{"formula": "Ag2GeS3", "sg": "Cmc21", "experiment": "a = 11.79, b = 7.075, c = 6.342 Å (powder XRD refinement, on the paper's own axes)", "xc": "RPBE", "unit cell dimension a [Å]": 12.208, "cell parameter along the b axis [Å]": 7.179, "length of lattice vector c [Å]": 6.624}
{"formula": "cubic perovskite EuTiO3", "experiment": "a = 3.905 Å (cubic perovskite)", "xc": "r²SCAN", "unit cell dimension a [Å]": 3.898}
{"formula": "monoclinic ordered Ga0.75Al0.25BN2", "sg": "Cm", "xc": "r2SCAN+rVV10", "unit cell dimension a [Å]": 6.310, "cell parameter along the b axis [Å]": 5.637, "length of lattice vector c [Å]": 8.661}
{"formula": "cubic H6 Na1 Ru1 Y1", "sg": "F-43m", "xc": "r²SCAN", "unit cell dimension a [Å]": 6.994, "density ρ [g/cm³]": 4.253, "average nearest-neighbor distance [Å]": 1.869}
{"formula": "trigonal Al3 N2 P2 Sb1", "sg": "P3m1", "xc": "r²SCAN", "unit cell dimension a [Å]": 3.232, "length of lattice vector c [Å]": 13.86, "density ρ [g/cm³]": 3.878, "average nearest-neighbor distance [Å]": 2.057}
{"formula": "tetragonal Ba1 Cu1 Te2", "sg": "P4/nmm", "case": "biaxial ε_∥ = -0.5%, (001) plane", "xc": "r²SCAN", "unit cell dimension a [Å]": 4.885, "length of lattice vector c [Å]": 10.35, "density ρ [g/cm³]": 6.136, "average nearest-neighbor distance [Å]": 2.832, "shortest bond length from Cu to its first coordination sphere [Å]": 2.549, "longest Cu bond length in the first coordination shell [Å]": 2.713}
{"formula": "tetragonal Ca1 Ga2 Pt2", "sg": "P4/nmm", "xc": "r²SCAN", "unit cell dimension a [Å]": 4.133, "length of lattice vector c [Å]": 10.86}
{"formula": "cubic O7 Sn2 Ta2", "sg": "Fd-3m", "experiment": "a = 10.475 Å (pyrochlore, powder)", "xc": "PBEsol", "unit cell dimension a [Å]": 10.604}
{"formula": "SnO", "sg": "Pca21", "experiment": "SnO (tetragonal, P4/nmm): density 6.446 g/cm³", "xc": "rev-vdW-DF2", "unit cell dimension a [Å]": 5.392, "cell parameter along the b axis [Å]": 5.672, "length of lattice vector c [Å]": 5.098, "density ρ [g/cm³]": 5.739, "average nearest-neighbor distance [Å]": 2.135}
{"formula": "monoclinic CrCl3", "experiment": "a = 5.959, b = 10.321, c = 6.114 Å (monoclinic layered, 298 K, single crystal diffraction, on the paper's own axes)", "xc": "SCAN", "unit cell dimension a [Å]": 5.997, "cell parameter along the b axis [Å]": 10.385, "length of lattice vector c [Å]": 6.260, "lattice angle β [degrees]": 107.93}
{"formula": "monoclinic In1 Se1", "sg": "C2/m", "experiment": "In1 Se1 (rhombohedral, R3m): density 5.53 g/cm³", "xc": "HSE06+D3", "unit cell dimension a [Å]": 11.52, "cell parameter along the b axis [Å]": 4.074, "length of lattice vector c [Å]": 5.110, "density ρ [g/cm³]": 5.697, "average nearest-neighbor distance [Å]": 2.663, "conventional unit-cell parameter β [degrees]": 109.6}
{"formula": "tetragonal C1 Hf3 N3 Ti1", "sg": "I4mm", "xc": "r²SCAN", "unit cell dimension a [Å]": 4.499, "length of lattice vector c [Å]": 9.001, "density ρ [g/cm³]": 11.62, "average nearest-neighbor distance [Å]": 2.212}
{"formula": "TiIrRhGa", "sg": "I-4m2", "xc": "PBEsol", "unit cell dimension a [Å]": 4.060, "length of lattice vector c [Å]": 6.786}
{"formula": "CuNiGe3O8", "sg": "Cm", "case": "-2.25% biaxial strain in the (100) plane", "xc": "HSE06", "unit cell dimension a [Å]": 9.904, "cell parameter along the b axis [Å]": 5.530, "length of lattice vector c [Å]": 4.806, "density ρ [g/cm³]": 6.003, "average nearest-neighbor distance [Å]": 1.866, "shortest bond length from O to its first coordination sphere [Å]": 1.805}
{"formula": "double perovskite LiLa2RuO6", "case": "uniaxial [100] strain of -2%", "experiment": "LiLa2RuO6 (P21/c): a = 5.553, b = 5.601 Å (295 K, powder X-ray diffraction, on the paper's own axes)", "xc": "r²SCAN", "unit cell dimension a [Å]": 5.434, "cell parameter along the b axis [Å]": 5.706, "length of lattice vector c [Å]": 9.554, "density ρ [g/cm³]": 6.554, "average nearest-neighbor distance [Å]": 2.055, "shortest bond length from Ru to its first coordination sphere [Å]": 1.950}
{"formula": "stannite Cu2CdSiTe4", "sg": "I-42m", "case": "Ta incorporated on the Cd sublattice (Ta_Cd), 12.5% Ta doping", "xc": "r²SCAN", "unit cell dimension a [Å]": 6.142, "length of lattice vector c [Å]": 11.89, "mean dopant–neighbour distance over the 4 closest atoms [Å]": 2.668, "volume change per atom [%]": 0.126}